{"compound": "Mg4Pd2GeSi", "space_group": "P-6m2", "method": "DFT-r2SCAN", "minimum palladium–germanium bond distance d_min [Å]": 2.50, "minimum palladium–silicon bond distance d_min [Å]": 2.50, "smallest magnesium–magnesium separation d_min [Å]": 2.81}
{"compound": "SrCo3O6", "space_group": "C2/m", "method": "r²SCAN+U", "E above hull [meV atom⁻¹]": 0.0, "theoretical density [g/cm3]": 5.03}
{"compound": "BaYTi2O6", "space_group": "P4/mmm", "method": "DFT-HSE06", "calculated band-gap energy [eV]": 0.0}
{"compound": "MgTe", "space_group": "I4/m", "method": "SevenNet-l3i5 (machine-learned potential)", "average volume per atom [Å^3/atom]": 32, "experiment": "MgTe (P63mc): volume = 32.42 Å³/atom (diffraction)"}
{"compound": "LaCoIn", "space_group": "C2/m", "method": "DFT-r2SCAN", "magnitude of the Co quadrupole coupling constant [MHz]": 58.2, "highest zero-field quadrupole resonance frequency of the Co nuclei [MHz]": 11.7, "electric field gradient Vzz at In [×10²¹ V/m²]": 9.80, "In quadrupolar asymmetry parameter ηQ": 0.65, "magnitude of the In quadrupole coupling constant [MHz]": 183, "highest zero-field quadrupole resonance frequency of the In nuclei [MHz]": 29.4}
{"compound": "K2PdCl4F2", "space_group": "I4/mmm", "method": "r²SCAN shifted to the HSE06 gap", "calculated absorption onset relative to the band gap [eV]": 0.87, "direct-transition absorption onset at α = 10 × 10⁴ cm⁻¹ [eV]": 3.52, "α_dir(589 nm) [per μm]": 0.00, "ideal solar cell efficiency for a 0.5 μm thick absorber with direct absorption only [%]": 2.3}
{"compound": "SrAu4Si", "space_group": "Cmcm", "method": "DFT-r2SCAN", "Sr 4d PDOS at EF (states/eV/Sr atom)": 0.36, "Au 5d PDOS at EF (states/eV/Au atom)": 0.073, "Si 3p PDOS at EF (states/eV/Si atom)": 0.49}
{"compound": "Li4CuGa2", "space_group": "R-3m", "method": "DFT-r2SCAN", "heat of formation [eV per atom]": -0.2}
{"compound": "Cs2PtI4", "space_group": "I4/mmm", "method": "r²SCAN+rVV10 shifted to the HSE06 gap", "refractive index n (λ → ∞)": 1.90, "high-frequency dielectric constant": 3.61, "refractive index at a wavelength of 589 nm": 1.98, "double refraction at long wavelengths": 0.245, "birefringence at 589 nm": 0.306, "direct-transition absorption onset at α = 1 × 10⁴ cm⁻¹ [eV]": 3.39}
{"compound": "Cd3MgSe2Te2", "space_group": "P3m1", "method": "DFT-r2SCAN", "remark": "without LO-TO splitting", "highest phonon wavenumber at q = 0 (without LO–TO splitting) [cm-1]": 271}
{"compound": "Ba3GaAs3", "space_group": "Pnma", "method": "r²SCAN+rVV10", "average volume per atom [Å^3/atom]": 32, "experiment": "volume = 32.41 Å³/atom (200 K, diffraction)"}
{"compound": "Pt2AuBi4", "space_group": "Fd-3m", "method": "r²SCAN+rVV10", "minimum gold–bismuth bond distance d_min [Å]": 2.76, "minimum platinum–bismuth bond distance d_min [Å]": 2.76}
{"compound": "Ta4Te5Se3", "space_group": "Cm", "method": "r²SCAN+D3(BJ)", "remark": "doubtful: the cell and its end members may not have kept one structure", "ΔH_mix relative to TaSe2 (P-3m1) and TaTe2 (P-3m1) [meV atom⁻¹]": 9.473}
{"compound": "α-Al2O3", "space_group": "R-3c", "system": "carbon dopant on an aluminum site (C_Al)", "method": "PBE0", "trap level Et − Ev (3+/2+) [eV]": 0.63, "trap level Et − Ev (2+/1+) [eV]": 0.98, "trap level Et − Ev (1+/0) [eV]": 5.13, "trap level Et − Ev (0/1−) [eV]": 5.42}
{"compound": "Ga4SnO8", "space_group": "C2/m", "system": "interstitial Si", "method": "the study of a defect (r²SCAN, against HSE06's band edges, with one trapped carrier's self-interaction removed)", "defect formation energy E_f (EF at midgap, most favorable chemical potentials) [eV]": 1.26, "interstitial E_f at EF = Eg/2 (elemental chemical potential) [eV]": -2.20}
{"compound": "ZrCu3Zn", "space_group": "P21/m", "method": "DFT-r2SCAN", "Zr 4d PDOS at EF (states/eV/Zr atom)": 1.20, "Cu 3d PDOS at EF (states/eV/Cu atom)": 0.11, "Zn 3d PDOS at EF (states/eV/Zn atom)": 0.008}
{"compound": "PbTiO3(100) surface", "space_group": "P2/c", "system": "half a layer of Pb termination above O", "method": "DFT-r2SCAN", "change in distance of the outermost Pb atoms from the slab midplane on relaxation [Å]": -0.51}
{"compound": "Mg4Sb2O9", "space_group": "P-3c1", "method": "DFT-r2SCAN", "minimum antimony–oxygen bond distance d_min [Å]": 1.93, "minimum magnesium–oxygen bond distance d_min [Å]": 2.05}
{"compound": "HfPd2Cu", "space_group": "I4/mmm", "method": "DFT-r2SCAN", "compression modulus [GPa]": 181}
{"compound": "P6/mmm YbSi2(11-20) on P-3m1 La2O2S(0001)", "method": "r²SCAN+rVV10", "smallest cross-interface atomic separation [Å]": 1.85, "interface dipole (ID) [eV]": 1.37}
{"compound": "CuMg2V2O8", "space_group": "P21/c", "method": "DFT-r2SCAN", "root mean square displacement (RMSD) of V along the crystallographic a axis at 298 K [Å]": 0.061, "√⟨u_b²⟩ of V at 298 K [Å]": 0.064, "V c-axis RMS displacement at 298 K [Å]": 0.069, "root mean square displacement (RMSD) of O along the crystallographic a axis at 298 K [Å]": 0.083, "√⟨u_b²⟩ of O at 298 K [Å]": 0.080, "O c-axis RMS displacement at 298 K [Å]": 0.084}
{"compound": "L12 MnZn3(110) surface", "system": "half a layer of Zn termination above MnZn", "method": "DFT-r2SCAN", "change in distance of the outermost Zn atoms from the slab midplane on relaxation [Å]": -0.07}
{"compound": "tetragonal Zr3Si (100)/tetragonal BaTiO3 (100) junction", "method": "r²SCAN+rVV10", "smallest cross-interface atomic separation [Å]": 2.16, "interface dipole (ID) [eV]": -0.65}
{"compound": "Ag2CdTiSSe3", "space_group": "Amm2", "method": "DFT-PBEsol", "average volume per atom [Å^3/atom]": 25}